DFT results

| Formula | Space group | System | Functional | Remark | Result | experiment |
|---|---|---|---|---|---|---|
| PdSnSe₄ | #12 | - | HSE06 with spin–orbit coupling | - | intrinsic S at 300 K 82 uV/K; intrinsic S at 600 K 31 uV/K; intrinsic S at 900 K 25 uV/K | - |
| Hf2FeSi2 | C2/m | - | DFT-r2SCAN | - | G 105 GPa; Young's modulus of elasticity 256 GPa | - |
| PdIr₃Se₈ | #12 | - | r2SCAN+rVV10 | - | ε_2 at 0.5 eV excluding the intraband (Drude) term 36; ε_2 at 0.75 eV excluding the intraband (Drude) term 36; ε_2 at 1 eV excluding the intraband (Drude) term 39; ε_2 at 1.25 eV excluding the intraband (Drude) term 26; ε_2 at 1.5 eV excluding the intraband (Drude) term 16; ε_2 at 2 eV excluding the intraband (Drude) term 12 | - |
| MgAg₂SnSe₄ | #121 | -0.5% biaxial strain in the (100) plane | HSEsol | - | volume 26.6 Å^3/atom | - |
| Ni3Sn2 | R-3m | - | DFT-r2SCAN | - | 3d-projected electron count per Ni site in the occupied bands 8.9; E_F-referenced center of mass of the occupied Ni 3d partial DOS -1.99 eV; 5s-projected electron count per Sn site in the occupied bands 1.5; E_F-referenced center of mass of the occupied Sn 5s partial DOS -8.08 eV; 5p-projected electron count per Sn site in the occupied bands 2.8; E_F-referenced center of mass of the occupied Sn 5p partial DOS -3.96 eV | - |
| TiRhCoIn | #119 | - | vdW-DF2 | - | electronic density of states near the Fermi level (within about 0.4 eV) 0.660 states/eV per atom; largest on-site spin moment 0.966 Bohr magnetons | - |
| Pd20Ag3P6 | Fm-3m | - | DFT-r2SCAN | - | single-crystal elastic constant C11 227 GPa; single-crystal elastic constant C12 138 GPa; single-crystal elastic constant C44 37.4 GPa | - |
| CaAuAs | #194 | - | DFT-r2SCAN | - | one-dimensional rms displacement of Ca atoms at 0 K 0.056 Å; one-dimensional rms displacement of Au atoms at 0 K 0.038 Å; one-dimensional rms displacement of As atoms at 0 K 0.046 Å | - |
| Ba3Ga2N4 | Pnna | - | DFT-r2SCAN | - | average QTAIM charge of Ba 1.38 e; average QTAIM charge of Ga 1.43 e; average QTAIM charge of N -1.75 e | - |
| MnPdPt₄As | #123 | - | DFT-r2SCAN | - | D(E_F) 0.32 per eV per atom | - |
| Ca₅Ni₂Sb | #140 | - | DFT-r2SCAN | - | formation energy -0.41 eV/atom | - |
| Mo2Ni4Al3Ga3 | I4/mmm | - | DFT-r2SCAN | without LO-TO splitting | highest phonon wavenumber at q = 0 (without LO–TO splitting) 341 cm⁻¹ | - |
| Ti₅AuIn₄ | #123 | - | DFT-r2SCAN | metallic, and in good metals electrons carry most of the heat | B/G ratio 1.68; longitudinal acoustic velocity 4.87 km s⁻¹; shear sound velocity 2.81 km s⁻¹; Debye sound velocity v_D 3.12 km s⁻¹; Debye temperature 350 K; minimal lattice thermal conductivity (k_min) 0.83 W/m·K | - |
| Ca₂MgAsP | #36 | - | DFT-r2SCAN | - | m_e* (DOS) 0.57 m0; effective density of states at the conduction band edge at 300 K 1.1e+19 cm⁻³; ΔE to next CB 0.86 eV; m_h 1.3 m0; hole density-of-states effective mass 1.6 m0; N_v at 300 K 5e+19 cm⁻³ | - |
| Au(001)/Ti₂N(111) (anti-rutile type) interface | - | - | r2SCAN+rVV10 | this method failed its lab check | reversible work per unit area to separate the interface into two free surfaces 2.96 J/m²; effective work of adhesion min(W_sep, 2γ_metal) 2.79 J/m²; Young contact angle θ_Y 0 ° | - |
| CsPO₂S | #2 | - | r2SCAN+rVV10 | - | energy above hull (E_hull) 15 meV per atom; atomisation energy per atom 4.55 eV/atom; crystallographic density D_x 3.35 g/cc | - |
| Zn(N₃)₂ | #14 | (011) facet, outermost layer N (out of 3 N), subsurface N, N, 2 N (out of 3 N) and N | r2SCAN+rVV10 | - | position of filled surface states above the valence band edge 0.14 eV; mean in-plane tensile surface stress 0.2 N/m | - |
| Cu2Mn3TiS8 | R-3m | - | DFT-r2SCAN | - | average Bader volume of Cu 13.4 Å^3; average Bader volume of Mn 9.7 Å^3; average Bader volume of Ti 8.9 Å^3; average Bader volume of S 22.6 Å^3 | - |
| Sc₂Ir₆B | #225 | (110) facet | DFT-r2SCAN | - | surface energy γ 2.70 J/m² | - |
| ordered Ba₀.₈Sr₀.₂SnO₃ | #123 | holes | r2SCAN with spin–orbit coupling | - | Seebeck coefficient (1e+18 cm⁻³ doping, 900 K) 840 uV/K; Seebeck coefficient (1e+19 cm⁻³ doping, 900 K) 642 uV/K; Seebeck coefficient (1e+20 cm⁻³ doping, 900 K) 444 uV/K; Seebeck coefficient (1e+21 cm⁻³ doping, 900 K) 250 uV/K | - |
| CaMgPd₆ | #123 | - | DFT-r2SCAN | - | color coordinate L* 78; color coordinate a* 0.00; b* value 2; colour coordinate C* (CIELAB) 2 | - |
| Ba₂FeInO₅ | #36 | at 300 K | r2SCAN+U | - | frequency below which phonons contribute 50% of κ_L 45 cm⁻¹; frequency below which phonons contribute 90% of κ_L 154 cm⁻¹ | - |
| a-Sb₃₉Ag₅Se₅₆ | - | - | r2SCAN+rVV10 | a learned potential made the glass | mass density ρ_m 5.41 g/cc | - |
| Au₂TiAl | #225 | - | DFT-r2SCAN | has imaginary modes; without LO-TO splitting | highest phonon wavenumber at q = 0 (without LO–TO splitting) 222 cm⁻¹ | - |
| CsTlTeSe₃ | #63 | - | r2SCAN+rVV10 | - | energy above hull (E_hull) 88 meV per atom; atomisation energy per atom 2.78 eV/atom; crystallographic density D_x 5.14 g/cc; formation energy E_f calculated with spin–orbit coupling (SOC) -0.466 eV/atom | - |
| cubic Na₂S | - | - | r2SCAN+rVV10 | - | volume 22.7 Å^3/atom | volume 23.39 Å³/atom (diffraction) |
| Rb2UO2F4 | C2/m | - | DFT-r2SCAN | - | m_e*[001] 30 m0 | - |
| Zn₂AuInSn₂Te₈ | #81 | - | DFT-r2SCAN | - | net magnetic moment μ 0.00 μB per atom | - |
| Ni₅Sn₇ | #107 | - | DFT-r2SCAN | - | ε_2 at 0.5 eV excluding the intraband (Drude) term 99; ε_2 at 0.75 eV excluding the intraband (Drude) term 67; ε_2 at 1 eV excluding the intraband (Drude) term 45; ε_2 at 1.25 eV excluding the intraband (Drude) term 30; ε_2 at 1.5 eV excluding the intraband (Drude) term 24; ε_2 at 2 eV excluding the intraband (Drude) term 21 | - |
| 21R-SiC | R3m | electrons | r2SCAN with spin–orbit coupling | - | Seebeck coefficient (1e+18 cm⁻³ doping, 600 K) -596 uV/K; Seebeck coefficient (1e+19 cm⁻³ doping, 600 K) -398 uV/K; Seebeck coefficient (1e+20 cm⁻³ doping, 600 K) -201 uV/K; Seebeck coefficient (1e+21 cm⁻³ doping, 600 K) -64 uV/K | - |
| La₃ZrPd₁₂ | #123 | - | DFT-r2SCAN | - | 5d-projected electron count per La site in the occupied bands 2.2; E_F-referenced center of mass of the occupied La 5d partial DOS -3.04 eV; 4f-projected electron count per La site in the occupied bands 0.3; E_F-referenced center of mass of the occupied La 4f partial DOS -2.57 eV; 4d-projected electron count per Zr site in the occupied bands 2.7; E_F-referenced center of mass of the occupied Zr 4d partial DOS -3.25 eV | - |
| SrPdCuSb₂ | #119 | - | DFT-r2SCAN | - | unscreened Drude plasma energy 4.23 eV; minimum unscreened plasma energy over polarizations 4.06 eV; lowest-energy plasmon 13.18 eV; quasi-static Q_LSPR (−ε_1/ε_2) at 633 nm 0.05; percentage of solar radiation absorbed by an opaque slab 50 % | - |